Calculated properties

HSE06@PBE predicts that BAlP2 [P-4m2, #115] has a calculated band gap of 1.33 eV.

rev-vdW-DF2 predicts that TaVGe [P3m1, #156] has a calculated band gap of 0.00 eV.

LDA predicts that Mo3ReS5Se3 [P3m1, #156] (uniaxial strain ε = +1.2% along [11-20]) has a calculated band gap of 0.00 eV.

PBE0 predicts that SnGe3Te4 [Cm, #8] has a calculated band gap of 1.33 eV.

GW (G₀W₀@PBE) predicts that stishovite (SiO2) [P42/mnm, #136] has a calculated band gap of 8.22 eV. Experiment gives it an optical gap of 8.75 eV (single crystal, 290 K, optical absorption threshold).

GW (G₀W₀@r2SCAN) predicts that Li(NH3)Cl [Cmc21, #36] (start: r²SCAN) has a calculated band gap of 8.69 eV.

r2SCAN predicts that NaScF4 [I41/a, #88] has a calculated band gap of 6.83 eV.

HSE06 predicts that SnGeSi4 [I-4m2, #119] ((001) in-plane biaxial strain of +4.5%) has a calculated band gap of 0.26 eV.

r2SCAN+U gives K2InCrCl6 [R-3m, #166] a calculated band gap of 1.60 eV.

r2SCAN+rVV10 gives CsSrH3 [Pm-3m, #221] a calculated band gap of 3.17 eV.

DD-r2SCANH with spin-orbit coupling gives IrCu3H6 [R-3m, #166] a calculated band gap of 2.01 eV.

rev-vdW-DF2 gives CsCuO [Cmcm, #63] a calculated band gap of 1.10 eV.

r2SCAN predicts that Gd2Os3Ir6B6 [P6/mmm, #191] has a calculated band gap of 0.00 eV.

HSE06 gives Cu2ZnTiS4 [Pmn21, #31] a calculated band gap of 1.89 eV.

HSE06 predicts that Si2O(BO3)2 [Cm] has a calculated band gap of 7.44 eV.

HSE06 predicts that MoWS4 [P-6m2] (+1% biaxial strain in the (0001) plane, other dimensions held) has a calculated band gap of 1.17 eV. Experiment gives unstrained MoWS4 (alloy, P63/mmc) a band gap of 1.4 eV (photoluminescence at ambient conditions).